Simulation summary

orthorhombic RbCu2TaS4 (Ama2, no. 40) / r²SCAN / V_zz at the Rb nucleus: -1.32 ×10²¹ V/m² / (V_xx − V_yy)/V_zz at the Rb site: 0.29 / magnitude of C_Q(Rb): 4.28 MHz / frequency of the uppermost Rb NQR line: 2.17 MHz / V_zz at the Ta nucleus: -10.5 ×10²¹ V/m² / (V_xx − V_yy)/V_zz at the Ta site: 0.16
monoclinic lanthanum orthotantalate, native O interstitial, at the chemical potential limit most favorable to the defect / r²SCAN with HSE06 band edges (remark: further charges may be stable) / formation energy ΔE_f with the Fermi level at the center of the bandgap: 2.10 eV
tetragonal Ba2MnPd3As4 (P-4m2, no. 115) / HSE06 / calculated E_gap: 0.0 eV
cubic perovskite barium bismuth oxide / MACE-MPA-0 (machine-learned potential) / atomic volume: 17 Å³ per atom [expt.: BaBiO3 (C2/m): volume = 16.51 Å³/atom (diffraction)]
cubic K4ZnPu3O12 (Im-3m, no. 229) / HSE06 / calculated E_gap: 2.1 eV
orthorhombic Sr3GaP3 (Cmce, no. 64) / r²SCAN+rVV10 / c-axis electron effective mass: 0.45 m₀ / electron effective mass along [010]: 0.58 m₀ / effective electron mass in the a direction: 0.70 m₀
Cu6Hg3As4S12 (R3) / HSE06 / calculated E_gap: 1.5 eV
orthorhombic Mg2PuN3 (Pnma, no. 62) / r²SCAN / distance to the convex hull: 0.0 meV per atom / atomisation energy per atom: 4.65 eV/atom / ρ: 7.79 g/cm3 / formation energy per atom including spin-orbit coupling: -1.198 eV/atom
hexagonal SrAgSn (P-6m2, no. 187) / r²SCAN / C11: 109 GPa / C12: 34.3 GPa / C13: 27.8 GPa / C33: 43.1 GPa / C44: 26.7 GPa
monoclinic W2Mo2S5Se3 (Cm, no. 8) / optB88-vdW / calculated widest band gap in the vicinity of the Fermi level: 0.810 eV / calculated E_LUMO − E_HOMO: 0.810 eV
triclinic PdGaBr6 (P-1, no. 2) / PET-MAD-S 1.6 (machine-learned potential) (remark: doubtful) / isotropic shear modulus μ (Hill approximation): 14.57 GPa / E_Hill: 37.81 GPa / Voigt-Reuss-Hill Poisson ratio ν_VRH: 0.297 / longitudinal wave speed c_L in a polycrystal: 3.098 km/s / isotropic aggregate V_S: 1.665 km/s / Debye temperature from elastic constants: 187.1 K
Ga2CrO5 (Cc) / r²SCAN+U / atomic volume: 10 Å³ per atom
monoclinic CuMn5(PO4)4 (P21, no. 4) / r²SCAN+U / energy separation to the next valence band of the same spin: 0.04 eV
tetragonal ZrOS (P4/nmm) / r²SCAN / electron effective mass for density of states calculations: 0.47 m₀ / conduction band effective density of states N_c at 300 K: 8e+18 per cm³ / energy of the next conduction band above the lowest one: 0.77 eV / hole effective mass m_h*: 0.59 m₀ / DOS effective mass m*_DOS (holes): 1.2 m₀ / effective density of states in the valence band at 300 K: 3.1e+19 per cm³
Rb2Li2PbO4 (C2/m) / r²SCAN / bandgap (r2SCAN, SOC not included): 2.08 eV
rhombohedral W3Mn20C6 (R-3m, no. 166) / r²SCAN / enthalpy of formation: 0.1 eV/atom